Computed values

Calculations on a neutral Cu vacancy defect (v_Cu) in γ-CuI (F-43m) (32-atom cell) with r²SCAN yield an average displacement of first-nearest-neighbor atoms away from the defect site of -0.039 Å and a maximum host-atom displacement Δr_max of 0.055 Å.
With r²SCAN, we obtain for monoclinic Ca1 Mg1 N4 Si2 (Pc) a V/N of 11.6 Å3/atom.
Calculations on Na2UO4 (Cmmm) with HSE06 yield a theoretical E_g^dir of 4.01 eV.
Calculations on rhombohedral Al7 Cu2 Y3 (R-3m) with r²SCAN yield a total magnetic moment per atom of 0.00 Bohr magnetons per atom.
With vdW-DF-C09, we obtain for cubic Al4 Ni1 Os3 (Im-3m) a density of states within about 0.4 eV of the Fermi energy of 0.624 states/eV per atom and a mixing energy relative to OsAl and NiAl in the Pm-3m structure of -5.751 meV atom⁻¹.
With isotropic Eliashberg theory in PBEsol, we obtain for tetragonal Nb2 Se1 (P4/nmm) an isotropic Migdal–Eliashberg critical temperature of 3.2 K.
With PBEsol, we obtain for Pd (Fm-3m) (+0.75% biaxial strain in the (001) plane) a mass density of 12.11 g/cm³, an average nearest-neighbor distance ⟨d_NN⟩ of 2.735 Å, a distance from palladium to the closest atom in its first coordination shell of 2.735 Å, a first-shell Pd bond distance (max.) of 2.760 Å and a perpendicular strain ε_⊥ along the (001) normal of -1.111 %. Measurements on unstrained Pd (Fm-3m) find a density of 11.995 g/cm³ (293 K, X-ray).
With PBE, we obtain for cubic As1 Ca3 N1 (Pm-3m) a V/N of 21.6 Å3/atom. When As1 Ca3 N1 (Pnma) is measured, the volume is 21.45 Å³/atom (diffraction).
With HSE06@PBE, we obtain for hexagonal As1 K1 Zn1 (P63/mmc) (+0.5% uniaxial strain along [0001]) a theoretical smallest valence-to-conduction band gap at the same k-point of 1.200 eV.
Calculations on orthorhombic Cd1 F7 Rh1 (Cmcm) with r²SCAN yield a total magnetic moment per atom of 0.00 Bohr magnetons per atom.
Calculations on hexagonal La2 S1 Se2 (P-6m2) with LDA yield a bulk elastic modulus of 55 GPa.
With r²SCAN, we obtain for trigonal Be2 N2 Th1 (P-3m1) a shear modulus of elasticity of 175 GPa and a Young's modulus (Y) of 402 GPa.
Calculations on hexagonal Br1 La2 Rh2 (P63/mmc) with r2SCAN+rVV10 yield a formation enthalpy of -1.12 eV atom⁻¹.
Calculations on tetragonal Cr1 O1 (P42/mmc) (+1.6% biaxial strain in the (001) plane, other dimensions held) with PBEsol (remark: doubtful) yield a hole eff. mass (directional harmonic avg.) of 6.129 mₑ.
With r²SCAN, we obtain for tetragonal Fe1 Ga1 Rh2 (I4/mmm) a mass density of 10.25 g/cm³, a cohesive energy of the solid of 5.15 eV atom⁻¹ and an electronic density of states at the Fermi level N(E_F) of 0.49 per eV per atom.
Calculations on NaInAl2Te4 (I422) with r²SCAN yield a clamped-ion dielectric permittivity ε(∞) of 9.27.
Calculations on rhombohedral Cd1 O6 Pb2 Te1 (R-3) with HSE06 yield a theoretical E_g^dir of 4.06 eV.
Calculations on rhombohedral Al2 N4 Sc1 Y1 (R3m) with PBEsol yield a softest optical mode frequency at q = 0 (negative if unstable) of 130.9 cm⁻¹.
With HSE06, we obtain for tetragonal Li3 O4 Ru1 (P4122) a theoretical band-gap energy of 2.82 eV.
With PBEsol, we obtain for cubic Cu3 Nb1 Se4 (P-43m) (on the lattice of Cu3NbS4) an average nearest-neighbor distance ⟨d_NN⟩ of 2.393 Å and an average distance from the Se site to its 4 nearest neighbors of 2.401 Å.
Calculations on cubic Laves phase NaAu2 with r²SCAN yield a total magnetic moment per atom of 0.00 Bohr magnetons per atom.
With PBE, we obtain for monoclinic Cr1 Cs1 I3 (C2/c) a V/N of 42.3 Å3/atom.
Calculations on hexagonal Au1 In2 Sn1 (P-6m2) with r²SCAN yield a formation enthalpy of -0.01 eV atom⁻¹.
With r2SCAN+rVV10, we obtain for NbOF3 (I4) a formation enthalpy of -3.25 eV atom⁻¹.